First-principles data

Formula; Space group; Theory; Remark; Result; expt.
Br1 Fe3 O6 Sr2; Fmm2; r2SCAN; -; "maximum magnetic moment on an individual atom 3.50 μ_B; saturation magnetic polarisation Js 0.00 T; FM stabilisation energy against the most favourable competing order -450.9 meV per magnetic atom"; -
Ba2 Co1 O6 Ta1; I4/mmm; r²SCAN+U; -; "maximum magnetic moment on an individual atom 2.99 μ_B; saturation magnetic polarisation Js 0.00 T; FM stabilisation energy against the most favourable competing order -28.3 meV per magnetic atom"; -
B2 Fe1 Sc1; Pnma; r2SCAN; -; "maximum magnetic moment on an individual atom 1.30 μ_B; saturation magnetic polarisation Js 0.30 T; abs((N_↑ − N_↓)/(N_↑ + N_↓)) at EF 37 %; FM stabilisation energy against the most favourable competing order 20 meV per magnetic atom"; -
Co4 F10 Na1; C2/c; r²SCAN+U; -; "maximum magnetic moment on an individual atom 3.12 μ_B; saturation magnetic polarisation Js 0.46 T; FM stabilisation energy against the most favourable competing order -24 meV per magnetic atom"; -
U2BN; R-3m; r2SCAN; -; "maximum magnetic moment on an individual atom 1.65 μ_B; saturation magnetic polarisation Js 0.00 T; abs((N_↑ − N_↓)/(N_↑ + N_↓)) at EF 0.0 %; FM stabilisation energy against the most favourable competing order -23.5 meV per magnetic atom"; -
MnPCl8; I-4; PBE; -; "maximum magnetic moment on an individual atom 3.31 μ_B; saturation magnetic polarisation Js 0.11 T; FM stabilisation energy against the most favourable competing order 0.0 meV per magnetic atom"; -
Gd2 H3 S3 Sc1; P-6m2; r2SCAN; -; "maximum magnetic moment on an individual atom 6.81 μ_B; saturation magnetic polarisation Js 0.00 T; FM stabilisation energy against the most favourable competing order -3 meV per magnetic atom"; -
Fe1 O2 Tl1; R-3c; r²SCAN+rVV10; -; "maximum magnetic moment on an individual atom 3.48 μ_B; saturation magnetic polarisation Js 0.00 T; FM stabilisation energy against the most favourable competing order -451.3 meV per magnetic atom"; -
Ba5Ni5O14; P-3m1; r²SCAN+U; the magnetic order is undecided; "maximum magnetic moment on an individual atom 1.68 μ_B; saturation magnetic polarisation Js 0.00 T; FM stabilisation energy against the most favourable competing order 0.0 meV per magnetic atom"; -
ThCr2Si2-type RbCo2Se2; -; r2SCAN; -; "maximum magnetic moment on an individual atom 2.08 μ_B; saturation magnetic polarisation Js 0.00 T; FM stabilisation energy against the most favourable competing order -8 meV per magnetic atom"; ordered moment = 0.59 μB (single crystal, for Co, SQUID-VSM magnetisation)
Cl6 Fe1 Tl1; R-3; r²SCAN+rVV10; -; "maximum magnetic moment on an individual atom 3.93 μ_B; saturation magnetic polarisation Js 0.00 T; FM stabilisation energy against the most favourable competing order -17 meV per magnetic atom"; -
CsMnPO4; R-3; r²SCAN+U; -; "maximum magnetic moment on an individual atom 4.25 μ_B; saturation magnetic polarisation Js 0.00 T; FM stabilisation energy against the most favourable competing order -67 meV per magnetic atom"; -